Computed values

Q: What does a Pourbaix diagram (r2SCAN, with tabulated energies of ions and oxides) give for monoclinic Ba₁₆GdO₄₀Sc₁₅ (Pm) (pH: 7)?
A: The Pourbaix decomposition energy at pH 7 and 1.23 V is 0.50 eV/atom, the fraction of non-O, non-H atoms dissolved or released as gas at pH 7 and 1.23 V is 53 % and the volume ratio of oxygen-containing solid products to the parent phase at pH 7 and 1.23 V is 0.4.

Q: What does a Pourbaix diagram (r2SCAN, with tabulated energies of ions and oxides) give for ZnMoN2 (P63mc) (pH: 7)?
A: The Pourbaix decomposition energy at pH 7 and 1.23 V is 2.82 eV/atom, the fraction of non-O, non-H atoms dissolved or released as gas at pH 7 and 1.23 V is 100 % and the volume ratio of oxygen-containing solid products to the parent phase at pH 7 and 1.23 V is 0.0.

Q: What does a Pourbaix diagram (r2SCAN, with tabulated energies of ions and oxides) give for AlBMo MAB phase (pH: 7)?
A: The Pourbaix decomposition energy at pH 7 and 1.23 V is 6.98 eV/atom and the fraction of non-O, non-H atoms dissolved or released as gas at pH 7 and 1.23 V is 67 %.

Q: What does a Pourbaix diagram (r2SCAN, with tabulated energies of ions and oxides) give for orthorhombic magnesium thioaluminate (Imma) (pH: 7)?
A: The Pourbaix decomposition energy at pH 7 and 1.23 V is 5.57 eV/atom and the fraction of non-O, non-H atoms dissolved or released as gas at pH 7 and 1.23 V is 71 %.